Computed values

Compound; Space group; System; measured; Functional; Remark; Result
Sc6SiTe3Se2; No. 12; -; -; HSE06 hybrid DFT; -; theoretical bandgap 0.0 eV
Ba2Mn(AsO4)2; No. 14; (001)-oriented surface; -; r2SCAN+U; -; surface ionisation energy 4.8 eV
Sr2MnZrS5; No. 36; -; -; r2SCAN meta-GGA; -; "hole effective mass along the c axis 3.0 m_0; effective mass of holes in the b direction 5.5 m_0; hole effective mass along a 16 m_0"
Hf3Rh4Al8; No. 225; -; -; r2SCAN meta-GGA; -; "G 99.2 GPa; elastic modulus (E) 248 GPa; Poisson's ratio 0.25; density ρ 8.28 g/cm³; bulk modulus −V(∂P/∂V) 165 GPa; universal elastic anisotropy index 0.13"
Mg2Pd3Zn4; C2/m; -; -; r2SCAN meta-GGA; -; theoretical bandgap 0.0 eV
HgCN2 (mercuric cyanamide); No. 14; -; -; r2SCAN + spin-orbit coupling; -; "energy separation of the spin-split valence bands 0.00 meV; valence-band spin-splitting constant 0.00 eV Å; conduction band spin-splitting energy 0.00 meV; spin-splitting coefficient α for conduction electrons 0.00 eV Å"
CsMgAlF6; No. 74; -; -; r2SCAN meta-GGA; -; formation energy per atom -3.8 eV per atom
Y2Ru3RhSi4; No. 115; -; -; r2SCAN meta-GGA; -; theoretical bandgap 0.0 eV
SnF3; No. 15; -; -; r2SCAN meta-GGA; -; "second-order elastic constant C44 23.7 GPa; second-order elastic constant C55 33.5 GPa; second-order elastic constant C66 15.2 GPa; second-order elastic constant C15 -6.4 GPa; second-order elastic constant C25 14.7 GPa; second-order elastic constant C35 11.5 GPa"
Mo3NiB3; No. 63; -; -; r2SCAN meta-GGA; -; "λ 0.35; proportion of the total e-ph coupling strength λ carried by the three lowest-lying branches 9 %; SC transition temperature (Tc) 0.18 K; superconducting critical temperature T_c (anisotropic calculation) 0.22 K; McMillan superconducting critical temperature 0.20 K; superconducting transition temperature from the Allen–Dynes formula 0.21 K"
K2CdSnS4; I-42m; -; -; DFT-LDA; -; theoretical minimum direct energy gap 2.069 eV
LaInSe2; Amm2; holes; -; r2SCAN + spin-orbit coupling; The undoped crystal's own electrons and holes change the coefficient by 10 μV/K or more up to 10¹⁸ per cm³ at 300 K, up to 10¹⁹ at 600 K and up to 10²⁰ at 900 K, and the second set's often at heavier doping and lower temperature too. Those values hang on the gap, and on giving electrons and holes the same relaxation time. r2SCAN usually makes a gap too narrow. HSE06 gives these bands a gap of 0.32 eV; "absolute Seebeck coefficient S(T = 900 K) at doping level N = 1e+18 cm⁻³ 64 μV K⁻¹; absolute Seebeck coefficient S(T = 900 K) at doping level N = 1e+19 cm⁻³ 100 μV K⁻¹; absolute Seebeck coefficient S(T = 900 K) at doping level N = 1e+20 cm⁻³ 169 μV K⁻¹"
Sr3Ni4P4; No. 71; -; -; r2SCAN meta-GGA; -; "Ni 3d PDOS per atom integrated over occupied states 9.0; band center ε_3d − E_F of occupied Ni states -1.86 eV; P 3p PDOS per atom integrated over occupied states 4.2; band center ε_3p − E_F of occupied P states -3.72 eV"
Bi2CrS4; No. 12; -; -; r2SCAN meta-GGA; -; "average atomic basin volume of bismuth from Bader analysis 23.0 Å³; average atomic basin volume of chromium from Bader analysis 11.6 Å³; average atomic basin volume of sulfur from Bader analysis 26.7 Å³"
TaNb2Se5; P1; -; -; r2SCAN+rVV10; the magnetic order is undecided; "largest atom-resolved magnetic moment 0.18 μB; μ_0M 0.00 T; abs((N_↑ − N_↓)/(N_↑ + N_↓)) at E_F 55 %; energetic preference for ferromagnetism over the lowest-lying alternative ordering 0.0 meV per magnetic atom"
SrAl2O4; P21; Cl on O's site, site 2a at 0.34 0.5 0.33, in the growth that favours it most; -; r2SCAN with HSE06 band edges; -; defect formation energy E^f for a mid-gap Fermi level 1.18 eV
RbSnBr2F; P21/m; -; -; r2SCAN+rVV10; -; "Rb 4p PDOS per atom integrated over occupied states 6.0; occupied Rb 4p band centre relative to the VBM -9.65 eV; Sn 5s PDOS per atom integrated over occupied states 1.8; occupied Sn 5s band centre relative to the VBM -4.50 eV; Sn 5p PDOS per atom integrated over occupied states 1.2; occupied Sn 5p band centre relative to the VBM -3.17 eV"
PdTi2Ge2; No. 127; (100)-oriented surface, t_film = 6.4 Å; -; DFT (PBEsol); -; DOS near E_F (about ±0.2 eV) 0.900 states/eV per atom
EuRhIn; Pnma; -; -; r2SCAN meta-GGA; -; "In 5s PDOS per atom integrated over occupied states 1.1; band center ε_5s − E_F of occupied In states -5.92 eV; In 5p PDOS per atom integrated over occupied states 1.8; band center ε_5p − E_F of occupied In states -2.58 eV"
Cu5RhBr12; No. 12; -; -; r2SCAN+U+rVV10; -; "d_NN(Cu–Br) 2.44 angstrom; d_NN(Rh–Br) 2.48 angstrom"
Ca2PdCu; P21/m; -; -; r2SCAN meta-GGA; -; "second-order elastic constant C11 71.7 GPa; second-order elastic constant C12 38.2 GPa; second-order elastic constant C13 28.0 GPa; second-order elastic constant C22 75.7 GPa; second-order elastic constant C23 36.6 GPa; second-order elastic constant C33 67.4 GPa"
ZB gallium monoarsenide; -; Ti replacing Ga, at the chemical potential limit most favorable to the defect; -; r2SCAN with HSE06 band edges; -; defect formation energy E^f for a mid-gap Fermi level 1.73 eV
TaNb2Mo2Si10; No. 69; -; -; MACE-MPA-0 (machine-learned potential); -; "modulus of rigidity (Hill average) 144.3 GPa; Hill Young's modulus E_H 355.5 GPa; isotropic Poisson ratio (VRH) 0.232; polycrystalline longitudinal elastic wave velocity v_l 7.905 km s⁻¹; shear sound speed (polycrystalline) 4.670 km s⁻¹; θ_D from the mean sound velocity 638.4 K"
LaMn2Si2; No. 74; -; LaMn2Si2 (I4/mmm): volume = 18.03 Å³/atom (diffraction); r2SCAN meta-GGA; -; average volume per atom 19 Å^3/atom
In2TeSe2; No. 12; -; -; r2SCAN+rVV10; -; average volume per atom 29 Å^3/atom
Ru5Pt2Si2Ge2; P3m1; -; -; DFT-LDA; -; DOS near E_F (about ±0.4 eV) 0.807 states/eV per atom
C9H13Cl2N3O; P-1; -; -; r2SCAN+rVV10; -; "electric field gradient (EFG) V_zz at oxygen nuclei -12.6 ×10²¹ V/m²; oxygen electric field gradient (EFG) asymmetry parameter 0.87; absolute value of eQV_zz/h at the oxygen nucleus 7.78 MHz; maximum oxygen nuclear quadrupole resonance (NQR) frequency 2.10 MHz"
CuInSeS; No. 6; periodic 2/2 multilayer; -; DFT (PBEsol); -; average volume per atom 22 Å^3/atom
Ta5MnRu6; No. 71; 99Ru Mössbauer spectrum; -; r2SCAN meta-GGA; -; mean IS (vs. metallic Ru) -0.07 mm/s
Ta6CrFe5; Cmmm; -; -; r2SCAN + spin-orbit coupling; -; "magnetic anisotropy energy density 1.15 MJ/m³; magnetocrystalline anisotropy (MCA) 0.25 meV per magnetic atom; anisotropy field 10 T; hardness parameter κ 4.30; upper limit of the energy product 16 kJ/m³; spin part of the magnetisation 0.28 T"
SrTeO4 (strontium tellurate); No. 60; Li replacing Sr; -; HSE06 hybrid DFT; -; "(0/−) CTL above the VBM 1.30 eV; (0/−) CTL below the CBM 3.02 eV"
MgPd14Al; No. 123; -; -; r2SCAN meta-GGA; -; "color coordinate L* 85; CIELAB a* (+ red, − green) 1; b* coordinate in CIELAB colour space 4; CIELAB chroma C* 4"